Simulation summary

compound	symmetry	system	measured	functional	remark	result
Cu2Nb4O11	P21, monoclinic	temperature: 300	-	HSE06	-	maximum directional lattice thermal conductivity κ_lat at T = 300 K (BTE with HSE06 force constants) 2.75 W/m·K; direction-averaged LTC in the isotopically pure limit at 300 K (phonon BTE at the HSE06 level) 2.40 W/m·K; relative contribution of four-phonon processes to the scattering of heat-carrying modes at 300 K, from the Boltzmann transport equation with HSE06 9.2 %; mean free path above which phonons carry half of the heat at 300 K (Boltzmann transport, HSE06) 16.6 nm; κ_lat (a axis, 300 K, HSE06 BTE) 2.54 W/m·K; lattice thermal conductivity along the b axis at 300 K from the Boltzmann transport equation with HSE06 2.28 W/m·K
BeAl4S7	Cc, monoclinic	-	-	HSE06	-	maximum directional lattice thermal conductivity κ_lat at T = 300 K (BTE with HSE06 force constants) 11.38 W/m·K
NiFe2O4	P4122	temperature: 300	NiFe2O4 (Fd-3m): thermal conductivity 12.3 W/(m K) (polycrystal, 93.3% dense, 300 K, laser flash diffusivity); NiFe2O4 (inverse spinel, Fd-3m): thermal conductivity 3.8 W/(m K) (298 K, approximate value)	HSE06	without scattering by spins	maximum directional lattice thermal conductivity κ_lat at T = 300 K (BTE with HSE06 force constants) 26.32 W/m·K; direction-averaged LTC in the isotopically pure limit at 300 K (phonon BTE at the HSE06 level) 25.37 W/m·K; κ_lat (a axis, 300 K, HSE06 BTE) 24.59 W/m·K; lattice thermal conductivity along the b axis at 300 K from the Boltzmann transport equation with HSE06 24.59 W/m·K; lattice thermal conductivity along the c axis at 300 K (BTE, HSE06) 26.32 W/m·K
BaCu2O4	Cmmm, orthorhombic	temperature: 300	-	HSE06	-	maximum directional lattice thermal conductivity κ_lat at T = 300 K (BTE with HSE06 force constants) 31.46 W/m·K; direction-averaged LTC in the isotopically pure limit at 300 K (phonon BTE at the HSE06 level) 13.64 W/m·K; relative contribution of four-phonon processes to the scattering of heat-carrying modes at 300 K, from the Boltzmann transport equation with HSE06 9.6 %; mean free path above which phonons carry half of the heat at 300 K (Boltzmann transport, HSE06) 14.8 nm; κ_lat (a axis, 300 K, HSE06 BTE) 31.46 W/m·K; lattice thermal conductivity along the b axis at 300 K from the Boltzmann transport equation with HSE06 3.76 W/m·K